First-principles data

| crystal | symmetry | case | method | remark | result | experiment |
|---|---|---|---|---|---|---|
| Zr7Sr2O16 | R-3, rhombohedral | V_Sr | r2SCAN with HSE06 band edges | further charges may be stable | zero phonon line (electron capture at charge +1) 4.33 eV; relaxation energy (electron capture at charge +1) 1.50 eV; mean phonon energy (electron capture at charge +1) 74 meV; lower bound on the Huang Rhys factor (electron capture at charge +1) 20.3; classical barrier to nonradiative capture (electron capture at charge +1) 1.33 eV; emission peak if radiative (electron capture at charge +1) 2.83 eV | - |
| In2ZnTe3Se | P1, triclinic | V_In, site 1a at 0.48 0.52 1.0 | HSE | - | transition level above valence band (+1/-1) 0.57 eV; transition level below conduction band (+1/-1) 1.08 eV; transition level above valence band (-1/-2) 1.04 eV; transition level below conduction band (-1/-2) 0.61 eV; transition level above valence band (-2/-3) 1.37 eV; transition level below conduction band (-2/-3) 0.27 eV | - |
| TiW2Re | Immm | (112) surface | RPBE | - | adsorption energy of O by RPBE -1.881 eV | - |
| Zn(0001) on SnO2(101) (rutile structure) | - | - | r2SCAN+rVV10 with HSE06 band edges | - | electron barrier -0.30 eV | - |
| RbLiSnTe2 | C2/m | - | r2SCAN+rVV10 | - | energy above hull 27 meV/atom; cohesive energy 3.04 eV/atom; density 4.54 g/cm³; formation energy with spin-orbit coupling -0.848 eV/atom | - |
| amorphous (In2O3)0.739(WO3)0.261 | - | - | r2SCAN+rVV10 | a learned potential made the glass | density 7.008 g/cm³; Young's modulus 101 GPa; mean coordination of the cations 5.67; mean bond length 2.122 Å; formation energy -1.89 eV/atom | - |
| RbCr2SnO8 | C2/m | - | r2SCAN+U | - | magnetisation 0.059 T; spin polarisation at Fermi level 100 % | - |
| CuP2Se | Pbca, orthorhombic | F_Se | HSE | - | transition level above valence band (+1/-1) 0.58 eV; transition level below conduction band (+1/-1) 0.88 eV | - |
| PtMnTi2 | P4/mmm, tetragonal | - | r²SCAN | - | sizes of spin moments (with spin-orbit coupling, Ti) 0.82 μB; sizes of spin moments (with spin-orbit coupling, Mn) 2.97 μB; net spin moment (with spin-orbit coupling) 0.88 μB per formula unit | - |
| Heusler MnRh2Ge | - | - | the study of a magnetic slab (r2SCAN) | - | rise of the most magnetic element's moment at the face 0.31 μB | - |
| Ti3Pb2O8 | C2/m, monoclinic | - | r2SCAN+U | - | bulk modulus 76 GPa | - |
| Tl3SbTe3 | P213 | - | r2SCAN+rVV10 | - | formation energy -0.28 eV per atom | - |
| Tl5SbO5 | Cmc21 | - | r²SCAN | - | bulk modulus 22 GPa | - |
| AgCrTiS4 | P2 | - | r²SCAN | - | net magnetic moment 0.00 μB per atom | - |
| PdIr5Zr6 | P2/m, monoclinic | - | r²SCAN | - | computed band gap with spin-orbit coupling 0.00 eV | - |
| NiAs-type NiBi | P63/mmc | - | r²SCAN | - | reflectance (450 nm) 55 %; reflectance (550 nm) 52 %; reflectance (633 nm) 60 %; reflectance (650 nm) 62 % | - |
| VAg3Te4 | P-43m, cubic | +1% biaxial strain in the (110) plane | r²SCAN | - | lowest optical phonon at the zone centre (negative if imaginary) 34.15 cm⁻¹ | - |
| Ag2AsSe3 | Imm2 | - | r2SCAN+rVV10 | - | elastic constant (C11) 115 GPa; elastic constant (C12) 38.9 GPa; elastic constant (C13) 55.6 GPa; elastic constant (C22) 62.6 GPa; elastic constant (C23) 36.8 GPa; elastic constant (C33) 40.1 GPa | - |
| BaGe2F6 | C2/c, monoclinic | - | r²SCAN | - | hole mass (at 12° from the normal to the bc plane) 1.3 m_e; hole mass (along b) 2.7 m_e; hole mass (at 12° from c) 9.5 m_e | - |
| skutterudite Co2Ge3Te3 | - | O_Te, site 18f at 0.05 0.6 0.6, in the growth that favours it most | r2SCAN with HSE06 band edges | further charges may be stable | formation energy with Fermi level in mid gap 2.49 eV | - |
| Cu2Pd3Mg | P-3m1, trigonal | - | HSE | - | density of states within about 0.2 eV of the Fermi level 0.162 states/eV per atom | - |
| Na6I5Cl | C2/m | - | r2SCAN+rVV10 | - | formation energy -1.56 eV per atom | - |
| C3H9Br2ISe | C2/c, monoclinic | - | HSE | doubtful | hole mass (harmonic mean over directions) 5.704 m_e | - |
| ordered MgS0.5Te0.5 | R3m, rhombohedral | - | r²SCAN | - | formation energy -1.28 eV per atom | - |
| SnMgTe2 | R-3m, rhombohedral | holes | r2SCAN with spin–orbit coupling | The undoped crystal's own electrons and holes change the coefficient by 10 μV/K or more up to 10¹⁹ per cm³ at 300 K, up to 10²⁰ at 600 K and up to 10²⁰ at 900 K, and the second set's often at heavier doping and lower temperature too. Those values, of which some even have their sign reversed, hang on the overlap, and on giving electrons and holes the same relaxation time. r2SCAN can close a real gap. HSE06 gives these bands no gap | Seebeck coefficient at 600 K (doping 1e+18 per cm³) -92 μV/K; Seebeck coefficient at 600 K (doping 1e+19 per cm³) -78 μV/K; Seebeck coefficient at 600 K (doping 1e+20 per cm³) 51 μV/K | - |
| hexagonal ZnO(10-10) on top of hexagonal BeO(0001)A | - | - | r2SCAN+rVV10 | - | work of separation 1.52 J/m²; shortest distance across 1.63 Å; interface dipole 0.74 eV | - |
| In4Pd2Er5 | Pbam, orthorhombic | - | r²SCAN | - | electrons per atom (filled shells, In 5p) 2.3; band centre from the Fermi level (filled shells, In 5p) -2.30 eV | - |
| ScLaCN2O2 | P3m1, trigonal | - | mBEEF | - | formation energy -2.26 eV per atom | - |
| RbCsSiTeSeS | C2/m, monoclinic | - | r2SCAN+rVV10 | - | field gradient Vzz (Cs) 3.66 ×10²¹ V/m²; field gradient's asymmetry (Cs) 0.65; quadrupole coupling size (Cs) 0.304 MHz; highest NQR line (Cs) 0.062 MHz; field gradient Vzz (Rb) 3.32 ×10²¹ V/m²; field gradient's asymmetry (Rb) 0.84 | - |
| α′-Ga2S3 | Cc, monoclinic | no spin | r2SCAN+rVV10 | - | formation energy -0.82 eV per atom | Ga2S3 (Cc): formation enthalpy -516 kJ/mol (298 K, thermochemical tables) |
| NaCu2CmF8 | I422 | - | r²SCAN | - | electron density of states mass 3.2 m_e; effective density of conduction states at 300 K 1.5e+20 per cm³; distance to the next conduction band of its spin 0.22 eV; distance to the conduction bottom of the other spin 3.00 eV; hole mass 26 m_e; hole density of states mass 9.0 m_e | - |
| V4Mn2Ba3O14F2 | C2/m, monoclinic | - | r2SCAN+U | - | highest phonon frequency 955 cm-1; highest longitudinal phonon frequency at gamma 955 cm-1; mean phonon frequency 349 cm-1; Debye temperature of the mean phonon frequency 669 K; widest phonon gap 207 cm-1; zero point energy 64.9 meV/atom | - |